formula; space group; functional; remark; result; lab value
La5Y11O24; P1; hybrid DFT (HSE06); -; "computed least direct gap 5.23 eV; computed band gap with spin-orbit coupling 5.07 eV"; -
K2YAcSe4; P2/m; hybrid DFT (HSE06); -; "computed least direct gap 2.97 eV; computed band gap with spin-orbit coupling 2.78 eV; computed least direct gap with spin-orbit coupling 2.81 eV"; -
Ca6Br5Cl7; Amm2; r²SCAN+rVV10; -; computed least direct gap 5.36 eV; -
Pr2Te4O11; C2/c; B3LYP; 4f levels left out; computed least direct gap 5.23 eV; -
Na3SrEu2Bi3; Amm2; hybrid DFT (HSE06); -; computed least direct gap 0.82 eV; -
La3CmO7; Cmcm; hybrid DFT (HSE06); -; "computed least direct gap 1.19 eV; computed band gap with spin-orbit coupling 1.18 eV"; -
Cs2AgIrCl6; Fm-3m; r²SCAN+rVV10; -; "computed least direct gap 1.05 eV; computed band gap with spin-orbit coupling 0.88 eV"; -
Be2C; Fm-3m; hybrid DFT (HSE06); -; computed least direct gap 5.14 eV; -
Rb3Cd2F7; I4/mmm; hybrid DFT (HSE06); -; "computed least direct gap 6.81 eV; computed band gap with spin-orbit coupling 5.61 eV"; -
red bronze KMo3O9; C2/m; vdW-DF-cx; -; computed least direct gap 0.75 eV; -
Mn3(SeO3)4; P-1; hybrid DFT (HSE06); -; computed least direct gap 1.97 eV; -
columbite-type CdNb2O6; -; hybrid DFT (HSE06); -; computed least direct gap 5.19 eV; -
NaInBr2; Fd-3m; hybrid DFT (HSE06); -; "computed least direct gap 3.58 eV; computed band gap with spin-orbit coupling 2.91 eV"; -
C12H12Cu2O4S4; P21/c; hybrid DFT (HSE06); -; "computed least direct gap 2.90 eV; computed band gap with spin-orbit coupling 2.86 eV"; -
Ba3NF3; R-3; r²SCAN+rVV10; -; computed least direct gap 0.83 eV; -
La2Co2O3Te2; I4/mmm; hybrid DFT (HSE06); -; computed least direct gap 2.27 eV; -
Sr3MnO5; I4/mcm; hybrid DFT (HSE06); -; computed least direct gap 2.88 eV; -
CClF3; Cmc21; r²SCAN+rVV10; -; computed least direct gap 7.13 eV; -
SrAsS3; P1; hybrid DFT (HSE06); -; "computed least direct gap 2.61 eV; computed band gap with spin-orbit coupling 2.53 eV"; -
Ag2FeSbO6; P21/c; hybrid DFT (HSE06); -; "computed least direct gap 1.67 eV; computed band gap with spin-orbit coupling 1.58 eV"; -
Cs2ZnZrSe4; Fddd; hybrid DFT (HSE06); -; "computed least direct gap 3.43 eV; computed band gap with spin-orbit coupling 3.42 eV"; -
Yb5Ru2O12; C2/m; hybrid DFT (HSE06); -; computed least direct gap 2.13 eV; -
Mg2Sn3O8; P63mc; GW (G0W0 from r²SCAN); -; "computed least direct gap 4.71 eV; quasiparticle weight at valence top 0.77; quasiparticle weight at conduction bottom 0.84; computed band gap with spin-orbit coupling 4.71 eV; computed least direct gap with spin-orbit coupling 4.71 eV"; -
AlSb; F-43m; HSEsol; -; "computed least direct gap 2.36 eV; computed band gap with spin-orbit coupling 1.45 eV; density 4.29 g/cm³; energy above competing phases -262 meV/atom"; smallest direct gap 2.3 eV (zincblende, 295 K, critical point E0, electroreflectance), band gap 1.62 eV (300 K), density 4.28 g/cm³
CsErVBr6; P312; hybrid DFT (HSE06); 4f levels left out; computed least direct gap 4.25 eV; -
K2PbCr2O8; R-3m; GW (G0W0 from r²SCAN); -; "computed least direct gap 4.70 eV; quasiparticle weight at valence top 0.74; quasiparticle weight at conduction bottom 0.74; computed band gap with spin-orbit coupling 4.36 eV; computed least direct gap with spin-orbit coupling 4.51 eV"; -
Rb3Bi2SbTe6; C2/m; hybrid DFT (HSE06); -; "computed least direct gap 1.52 eV; computed band gap with spin-orbit coupling 0.80 eV; computed least direct gap with spin-orbit coupling 0.97 eV"; -
CeCuMgS3; P21/m; DFT (r2SCAN); -; computed least direct gap 0.54 eV; -
K2NaO(NO2); I4cm; hybrid DFT (HSE06); -; "computed least direct gap 1.89 eV; computed band gap with spin-orbit coupling 1.84 eV"; -
C9H14N4O; P-1; hybrid DFT (HSE06); -; "computed least direct gap 5.06 eV; computed band gap with spin-orbit coupling 5.04 eV"; -
Ba2MgMoO6; Fm-3m; hybrid DFT (HSE06); -; computed least direct gap 3.51 eV; band gap 2.7 eV (powder, diffuse reflectance)
NaBrF2; R-3m; hybrid DFT (HSE06); -; "computed least direct gap 3.21 eV; computed band gap with spin-orbit coupling 2.98 eV"; -